First-principles data

cubic Laves phase Pt₂Eu was studied in mBEEF (remark: doubtful: it includes the strain energy of another functional's geometry), where its formation energy per atom equals -1.1 eV/atom.

tetragonal Ga₃AgIr₄ [P4/mmm] was studied in DFT-HSE06 (remark: doubtful: it includes the strain energy of another functional's geometry), where its formation energy per atom equals -0.3 eV/atom.

Within DFT-r2SCAN, tetragonal Ag₃ZrSc₄ [P4/mmm] is found to have a formation energy per atom of -0.2 eV/atom.

Within DFT-r2SCAN, tetragonal SnGaPt₅ [P4/mmm] is found to have a formation energy per atom of -0.4 eV/atom.

Within PET-MAD-S 1.6 (machine-learned potential), TaRuCu3Pt [Cc] is found to have a formation energy per atom of -0.1 eV/atom.

fluorite CdF₂ was studied in RPBE, where its formation energy per atom equals -2.1 eV/atom. Experimentally, CdF2 (Fm-3m) has a formation enthalpy of -172.5 kcal/mol, or -2.4934 eV/atom.

Within MS-B86bl, triclinic C₁₀H₉BrN₂O [P1̄] (remark: doubtful: it includes the strain energy of another functional's geometry) is found to have a formation energy per atom of -0.1 eV/atom.

triclinic Sc₆La₁₇SrO₃₆ [P1] was studied in DFT-HSE06, where its formation energy per atom equals -3.5 eV/atom.

Within DFT-r2SCAN, tetragonal AlIr₅Mg₂B₂ [P4/mbm] is found to have a formation energy per atom of -0.7 eV/atom.

Within DFT-r2SCAN, rhombohedral Al₂BeO₄ [R3̄] is found to have a formation energy per atom of -3.2 eV/atom. In experiments on Al2BeO4 (Pnma), the formation enthalpy is -2301 kJ/mol (298 K, Kubaschewski's thermochemical tables).

Within r2SCAN+rVV10, a randomly substituted solid solution of PbₓAg₁₋ₓSe (x = 0.733) [Fm3̄m] is found to have a formation energy per atom of -0.5 eV/atom.

Mg2PbO4 [Fd-3m] was studied in DFT-r2SCAN, where its formation energy per atom equals -2.1 eV/atom.